Computed values

AgCuCdSiS<sub>4</sub> (I-4), hole-type charge carriers / HSE06 with spin–orbit coupling / maximum S²σ/τ at room temperature 21 ×10¹⁰ W/(m K² s) / maximum S²σ/τ at 600 K 53 ×10¹⁰ W/(m K² s) / maximum S²σ/τ at 900 K 69 ×10¹⁰ W/(m K² s)
cobalt aluminate (CoAl<sub>2</sub>O<sub>4</sub>) (Fd-3m) / GW (G₀W₀@r2SCAN) / computed minimum direct band gap 5.19 eV / computed band gap including spin-orbit coupling 5.02 eV / spectral weight of the quasiparticle peak at the VBM 0.72 / CBM quasiparticle weight Z 0.84; vs observed: CoAl2O4 (Fd-3m): band gap 3.9 eV (powder, nanostructure, diffuse reflectance)
ZrGeTe (P4/nmm) / r2SCAN+rVV10 / shear modulus 42 GPa / tensile modulus 99 GPa
LiMg<sub>4</sub>Fe<sub>2</sub>H<sub>13</sub> (P6<sub>3</sub>/mmc) / r2SCAN shifted to the HSE06 gap / RI (long-wavelength limit) 1.97 / optical dielectric constant 3.88 / RI at 589 nm 2.01 / long-wavelength birefringence 0.048 / birefringence value (Δn) at λ = 589 nm 0.052 / V<sub>d</sub> 35
Zn<sub>3</sub>Co<sub>3</sub>(AsO<sub>4</sub>)<sub>4</sub> (P2<sub>1</sub>/c) / r2SCAN+U / splitting between the top valence band and the next same-spin band 0.00 eV
TiSnS<sub>3</sub> (P2<sub>1</sub>/m) / r2SCAN+rVV10 / solar absorptivity of the opaque material 61 % / daylight transmittance of a 10 nm film 52 % / spectral extent of optical hyperbolicity 0.00 eV / mean imaginary dielectric constant ε₂ due to interband transitions at wavelengths of 800 to 2500 nm 14
CaBiO<sub>3</sub> (Pnma) / DFT (r2SCAN) / CIE L* 50 / CIELAB red-green coordinate a* -2 / CIE 1976 b* coordinate 7 / C* 7
barium triselenide (BaSe<sub>3</sub>) (Cmcm) / r2SCAN+rVV10 shifted to the HSE06 gap / computed absorption onset relative to the band gap 0.01 eV / direct absorption edge (α = 10 μm⁻¹) 2.79 eV / direct contribution to the absorption coefficient at 589 nm 4.3 per μm / ideal solar conversion efficiency of a 0.5 micron thick PV cell without phonon-assisted absorption 29.3 %
Li<sub>3</sub>Nd<sub>3</sub>W<sub>2</sub>O<sub>12</sub> (Ia-3d) / DFT (r2SCAN) / electron effective mass m* 1.50 m₀
Fe<sub>2</sub>RhPt (I4/mmm) / DFT (r2SCAN) / abs(m<sub>spin</sub>) on Fe (SOC) 3.33 μB
Ca<sub>2</sub>PdPt<sub>3</sub>Sb<sub>4</sub> (P-4m2) / DFT (r2SCAN) / ΔE<sub>f</sub> -0.8 eV atom⁻¹
CZTS (Cu<sub>2</sub>ZnSnS<sub>4</sub>) (P-42c) / DFT (r2SCAN) / ΔE<sub>f</sub> -0.6 eV atom⁻¹; vs observed: Cu2ZnSnS4 (I-4): formation enthalpy -467.6 kJ/mol
ZnGeAsP (Cc), for T = 300 K / DFT (r2SCAN) / lattice thermal conductivity along the a axis 22 W/mK / phonon thermal conductivity along b 21 W/mK / c-axis phonon thermal conductivity k<sub>ph</sub> 22 W/mK
RbFeTaSe<sub>3</sub> (P2<sub>1</sub>/m) / DFT (r2SCAN) / EFG V<sub>zz</sub> (Rb) -5.26 ×10²¹ V/m² / η<sub>Q</sub>(Rb) 0.37 / unsigned quadrupole coupling constant (QCC) of Rb 17.0 MHz / position of the highest-frequency peak in the rubidium NQR spectrum 8.68 MHz / EFG V<sub>zz</sub> (Fe) -1.69 ×10²¹ V/m² / η<sub>Q</sub>(Fe) 0.53
MoPt<sub>2</sub>GeSi<sub>2</sub> (Pmc2<sub>1</sub>) / DFT (r2SCAN) / shortest Pt–Si bond length 2.37 Å / shortest Pt–Ge bond length 2.52 Å / shortest Mo–Si bond length 2.53 Å
C2H4AgN5O5 (Cc) / r2SCAN and r2SCAN+rVV10 (remark: signs depend on the cell's orientation) / linear electro-optic coefficient r<sub>11</sub> 4.32 pm/V / linear electro-optic coefficient r<sub>53</sub> -2.45 pm/V / linear electro-optic coefficient r<sub>42</sub> 2.20 pm/V / linear electro-optic coefficient r<sub>51</sub> 1.90 pm/V / linear electro-optic coefficient r<sub>31</sub> -1.18 pm/V / linear electro-optic coefficient r<sub>33</sub> -1.08 pm/V
Mg<sub>3</sub>In<sub>2</sub>Se<sub>6</sub> (R3) / r2SCAN+rVV10 / crystallographic density D<sub>x</sub> 4.23 g/cm3 / formation energy ΔE<sub>cp</sub> relative to the most competing phases 39 meV atom⁻¹ / cohesion energy 3.53 eV atom⁻¹
film of P4<sub>2</sub>/mnm magnesium fluoride (110) on P2<sub>1</sub>2<sub>1</sub>2<sub>1</sub> barium metasilicate (001), lattice match 2 / r2SCAN+rVV10 with HSE06 band edges / valence-band offset (MgF<sub>2</sub> minus BaSiO<sub>3</sub>) -3.15 eV / conduction-band offset (MgF<sub>2</sub> minus BaSiO<sub>3</sub>) 0.0207 eV
strontium zirconium selenide (SrZrSe<sub>3</sub>) (Pnma), for T = 600 K / r2SCAN+rVV10 / third-order anharmonic force in classically sampled thermal configurations as a percent of the harmonic force 27 / percentage share of four-phonon interactions in the scattering of heat-conducting phonons 16 / percentage of κ<sub>lat</sub> carried by phonon coherences 28
Cu<sub>5</sub>Te<sub>4</sub> (P4mm) / DFT (r2SCAN) / crystallographic density D<sub>x</sub> 7.18 g/cm3 / formation energy ΔE<sub>cp</sub> relative to the most competing phases 16 meV atom⁻¹ / cohesion energy 3.24 eV atom⁻¹ / DOS at the Fermi level 0.46 per eV per atom
Cu<sub>3</sub>SeI (P1) / r2SCAN+rVV10 / cell volume per atom 20 Å³ per atom
C11H15N5O3S (P21) / r2SCAN+rVV10 / computed minimum direct band gap 3.41 eV
MgHg<sub>3</sub>S<sub>2</sub>Se<sub>2</sub> (R3m) / SG4 / Voigt–Reuss–Hill shear modulus 14.50 GPa / isotropic Young's modulus in the Voigt–Reuss–Hill (VRH) scheme 39.88 GPa / elastic stiffness c11 78.24 GPa / elastic stiffness c12 43.66 GPa / elastic stiffness c13 38.52 GPa / elastic stiffness c33 82.09 GPa
Li6Ho(BO3)3 (P21/c), N on O's site, site 4e at 0.35 0.69 0.16 / r2SCAN with HSE06 band edges / zero-phonon line for electron capture in charge state 0 4.10 eV / structural relaxation energy after a defect of charge 0 captures an electron 1.47 eV / avg. phonon energy (e⁻ capture at q = 0) 82 meV / lower bound on the Huang–Rhys factor S for electron capture in charge state 0 17.9 / classical electron capture barrier ΔE<sub>b</sub> (initial charge 0) 1.17 eV / luminescence peak if a centre of charge 0 captures an electron radiatively 2.63 eV